Computed values

Ir4Rh3 (No. 69) by PET-OMat-S (machine-learned potential) -> volume per atom 14 Å3/atom
CaSi6N8 (Imm2) by r2SCAN meta-GGA -> volume per atom 12 Å3/atom
NaTlIBr (No. 160) by r2SCAN+rVV10 -> volume per atom 34 Å3/atom
Fe2PaVO8 (I-4m2) by r2SCAN+U -> volume per atom 12 Å3/atom
PbCd2SeTe2 (No. 156), external pressure of 0.5 GPa by r2SCAN meta-GGA -> volume per atom 36 Å3/atom
ordered Mg0.75Hg0.25Te (No. 215) by PET-OMAD-S (machine-learned potential) -> volume per atom 34 Å3/atom
Zn8S5Se2Te (No. 156), +1.5% biaxial strain parallel to (0001) by PET-OMAD-S (machine-learned potential) -> volume per atom 21 Å3/atom
MoxMn1−xB (x = 0.233) (No. 63), chemically disordered alloy by r2SCAN meta-GGA -> volume per atom 9 Å3/atom
SnHgZn2Te2Se2 (No. 1) by DFT (PBEsol) -> volume per atom 28 Å3/atom
KMgSb (No. 194) by WC -> volume per atom 34 Å3/atom; vs measured: KMgSb (P4/nmm): volume 31.65 Å³/atom (diffraction)
YMgAl3 (No. 63) by r2SCAN meta-GGA -> volume per atom 21 Å3/atom
BiScTe3 (No. 62) by r2SCAN+rVV10 -> volume per atom 33 Å3/atom